r2SCAN+D3(BJ) predicts that C$_{10}$H$_{8}$ClN$_{3}$ [P$\bar{1}$] has a b lattice parameter of 9.919 Å, a unit-cell edge length c of 11.99 Å, a D$_{calc}$ of 1.543 g/cm^3 and a mean nearest-neighbor separation of 1.169 Å. In the lab, it shows a = 3.775, b = 10.059, c = 12.012 Å (single crystal, 100 K, single-crystal X-ray diffraction, on the paper's own axes).